Calculated properties

| Crystal | Symmetry | measured | Method | Result |
|---|---|---|---|---|
| Ba<sub>2</sub>Ge<sub>3</sub>SiZn<sub>4</sub> | P-4m2, tetragonal | - | r2SCAN meta-GGA | electric field gradient (EFG) V<sub>zz</sub> at barium nuclei 3.70 ×10²¹ V/m²; Ba-site field-gradient asymmetry parameter 0.10; magnitude of e²qQ/h at the Ba site 21.1 MHz; highest-frequency Ba NQR line 10.6 MHz; electric field gradient (EFG) V<sub>zz</sub> at silicon nuclei -5.47 ×10²¹ V/m²; Si-site field-gradient asymmetry parameter 0.00 |
| La2Sn2O7 | Fd-3m | quadrupole coupling 79 MHz (for La, roughly, for ¹³⁹La, by wideline NMR, on a powder) | r2SCAN meta-GGA | electric field gradient (EFG) V<sub>zz</sub> at lanthanum nuclei -14.8 ×10²¹ V/m²; La-site field-gradient asymmetry parameter 0.00; magnitude of e²qQ/h at the La site 73.8 MHz; highest-frequency La NQR line 15.8 MHz; electric field gradient (EFG) V<sub>zz</sub> at tin nuclei 5.39 ×10²¹ V/m²; Sn-site field-gradient asymmetry parameter 0.00 |
| CuPt<sub>2</sub>Se<sub>4</sub> | P2/m, monoclinic | - | r2SCAN meta-GGA | electric field gradient (EFG) V<sub>zz</sub> at copper nuclei -1.99 ×10²¹ V/m²; Cu-site field-gradient asymmetry parameter 0.61; magnitude of e²qQ/h at the Cu site 10.6 MHz; highest-frequency Cu NQR line 5.62 MHz |
| As<sub>2</sub>BeCs<sub>2</sub>Rb<sub>2</sub> | R-3m, rhombohedral | - | r2SCAN+rVV10 | electric field gradient (EFG) V<sub>zz</sub> at arsenic nuclei -4.49 ×10²¹ V/m²; As-site field-gradient asymmetry parameter 0.00; magnitude of e²qQ/h at the As site 33.7 MHz; highest-frequency As NQR line 16.9 MHz |
| CrF<sub>5</sub>Mg | P2<sub>1</sub>2<sub>1</sub>2<sub>1</sub>, orthorhombic | - | r2SCAN+U | electric field gradient (EFG) V<sub>zz</sub> at magnesium nuclei -0.47 ×10²¹ V/m²; Mg-site field-gradient asymmetry parameter 0.20; magnitude of e²qQ/h at the Mg site 2.26 MHz; highest-frequency Mg NQR line 0.673 MHz; electric field gradient (EFG) V<sub>zz</sub> at chromium nuclei -1.70 ×10²¹ V/m²; Cr-site field-gradient asymmetry parameter 0.25 |
| MgO<sub>16</sub>Ti<sub>8</sub> | P1, triclinic | - | r2SCAN+U | electric field gradient (EFG) V<sub>zz</sub> at magnesium nuclei -2.09 ×10²¹ V/m²; Mg-site field-gradient asymmetry parameter 0.67; magnitude of e²qQ/h at the Mg site 10.0 MHz; highest-frequency Mg NQR line 2.80 MHz |
| C<sub>14</sub>H<sub>12</sub>BrNO<sub>2</sub> | Pc, monoclinic | - | r2SCAN+rVV10 | electric field gradient (EFG) V<sub>zz</sub> at nitrogen nuclei -7.35 ×10²¹ V/m²; N-site field-gradient asymmetry parameter 0.08; magnitude of e²qQ/h at the N site 3.63 MHz; highest-frequency N NQR line 2.80 MHz; electric field gradient (EFG) V<sub>zz</sub> at bromine nuclei 73.4 ×10²¹ V/m²; Br-site field-gradient asymmetry parameter 0.09 |
| Cl<sub>9</sub>K<sub>3</sub>Sb<sub>2</sub> | P-3m1, trigonal | - | r2SCAN+rVV10 | electric field gradient (EFG) V<sub>zz</sub> at antimony nuclei -4.76 ×10²¹ V/m²; Sb-site field-gradient asymmetry parameter 0.00; magnitude of e²qQ/h at the Sb site 62.5 MHz; highest-frequency Sb NQR line 18.8 MHz |